DFT results

triclinic Li₄CrNbTe₂O₁₂ in P1 was studied in DFT-r2SCAN, where its Cr-site μ_spin magnitude (incl. SOC) equals 2.38 μ_B and its net spin moment μS from a spin-orbit calculation equals 3.00 μB per formula unit.
Within DFT-r2SCAN, orthorhombic Nb₅Ga₁₃ in Cmmm is found to have a DOS(EF) of 0.29 per eV per atom.
Conduction-band electrons in rhombohedral BiScSe₃ in R3m was studied in r2SCAN with spin–orbit coupling (remark: The undoped crystal's own electrons and holes change the coefficient by 10 μV/K or more up to 10¹⁸ per cm³ at 600 K and up to 10¹⁹ at 900 K, and the second set's often at heavier doping and lower temperature too. Those values hang on the gap, and on giving electrons and holes the same relaxation time. r2SCAN usually makes a gap too narrow. HSE06 gives these bands a gap of 0.65 eV), where its maximum S²σ/τ at 300 K for abs(S) ≥ 100 μV/K equals 2.3 ×10¹⁰ W/(m K² s).
Within DFT-r2SCAN, PuOs3B2 in P6/mmm is found to have a DOS(EF) of 0.62 per eV per atom.
rhombohedral Mg₃NpO₆ in R3̄ was studied in DFT-HSE06, where its theoretical lowest direct bandgap equals 4.26 eV.
rhombohedral Sc₂Au₄ZnIn in R3̄m was studied in DFT-r2SCAN, where its theoretical energy band gap equals 0.00 eV.
Within PET-MAD-S 1.6 (machine-learned potential), a (010) slab of orthorhombic V₃Mo₂Ru in Cmmm (19.2 Å film) is found to have a surface energy of 2.85 J m-2.
Within DFT-r2SCAN, CaLaPt2In4 in Amm2 is found to have a total DOS at the Fermi energy calculated with SOC of 0.49 per eV per atom.
Within HSE06 with spin-orbit coupling where it matters, at 300 K, rhombohedral KScS₂ in R3̄m is found to have a m*_DOS,h (HSE06) of 0.92 mₑ.
Within r2SCAN+U, monoclinic BaNpO₂(PO₄)·H₂O in P2₁/c is found to have an E_above_hull of 0.0 meV/atom and a crystallographic density Dx of 5.50 g/cc.
tetragonal LiEuPS₄ in I4₁/acd was studied in DFT-r2SCAN, where its mean onsite force constant of the lithium atoms equals 51 N/m, its mean onsite force constant of the europium atoms equals 60 N/m, its mean onsite force constant of the phosphorus atoms equals 384 N/m and its mean onsite force constant of the sulfur atoms equals 142 N/m.
Within r2SCAN+SOC, orthorhombic Ta₂O₅ in Pmmn is found to have a mean atomic volume of 13.8 Å³ per atom. When Ta2O5 (Pmmm) is measured, the volume is 12.73 Å³/atom (diffraction).
cubic Cu₃CrS₄ in P4̄3m was studied in r2SCAN with spin–orbit coupling, where its mL(Cu) with spins along the a direction equals 0.008 μ_B and its mL(Cr) with spins along the a direction equals -0.021 μ_B.
Within DFT-r2SCAN, monoclinic TiMn₂Pt₈ in C2/m is found to have a number of 3d electrons per titanium atom in filled states of 2.7, an EF-referenced center of mass of the occupied Ti 3d partial DOS of -2.90 eV, a number of 3d electrons per manganese atom in filled states of 5.5, an EF-referenced center of mass of the occupied Mn 3d partial DOS of -3.10 eV, a number of 5d electrons per platinum atom in filled states of 9.0 and an EF-referenced center of mass of the occupied Pt 5d partial DOS of -3.55 eV.
orthorhombic Sr₂MgCrN₄ in Pmmn was studied in r2SCAN with spin–orbit coupling, where its spin splitting ΔEVB equals 0.00 meV, its coefficient α of the SOC-induced valence-band spin splitting equals 0.00 eV Å, its spin-splitting energy ΔE (CB) equals 0.00 meV and its k-linear conduction-band spin-splitting coefficient equals 0.00 eV Å.
Within DFT-PBEsol, ZnNi3 in I4/mmm is found to have a DOS within ~0.2 eV of EF of 1.190 states/eV per atom, an average electron speed at the Fermi level of 1.984 10⁵ m/s, a spin polarization near the Fermi level of -59.52 % and a maximum local spin moment of 0.466 μ_B.
Within DFT-r2SCAN, Y8PtP3Se4 in R-3m is found to have an EF-referenced center of mass of the occupied Se 4p partial DOS of -4.57 eV.
orthorhombic Cs₂PtPo₂ in Immm was studied in r2SCAN+rVV10 shifted to the HSE06 gap, where its theoretical onset energy in excess of the band gap Eg equals 0.70 eV, its direct absorption edge (α = 10 μm⁻¹) equals 2.41 eV, its α_dir(589 nm) equals 1.7 per μm and its theoretical maximum power conversion efficiency of a 0.5 μm thick solar cell from direct absorption equals 12.4 %.
La3GaO6 in Cmc21 was studied in r2SCAN shifted to the HSE06 gap, where its direct absorption edge (α = 1 μm⁻¹) equals 5.72 eV, its theoretical onset energy in excess of the band gap Eg equals 0.24 eV, its direct absorption edge (α = 10 μm⁻¹) equals 6.30 eV, its α_dir(589 nm) equals 0.00 per μm and its theoretical maximum power conversion efficiency of a 0.5 μm thick solar cell from direct absorption equals 0.0 %.
A scandium vacancy in monoclinic ScWN₃ in P2₁/m was studied in r2SCAN with HSE06 band edges, where its zero-phonon energy for electron capture at a centre of charge +3 equals 1.30 eV, its structural relaxation energy after a defect of charge +3 captures an electron equals 0.40 eV, its mean phonon energy ħω for electron capture at q = +3 equals 75 meV, its S (Huang–Rhys, lower bound) for e⁻ capture at q = +3 equals 5.3, its classical CC-diagram barrier to nonradiative electron trapping by a defect of charge +3 equals 0.52 eV and its peak emission energy Eem for electron capture at charge +3 (if radiative) equals 0.90 eV.
Within r2SCAN+U, CuV6O15 in P1 is found to have a C45 of 0.5 GPa, a C46 of -2.4 GPa and a C56 of -4.8 GPa.
An ytterbium-for-scandium substitution in cubic LiScAuAl in F4̄3m (1 in 8) was studied in optPBE-vdW (remark: doubtful), where its substitutional energy equals 0.53 eV.
CsScSe2 in R-3m was studied in DFT-HSE06, where its theoretical energy band gap equals 2.16 eV.
tetragonal Fe₃Co₄Sb in P4/mmm was studied in DFT-r2SCAN, where its mean atomic volume equals 12.5 Å³ per atom.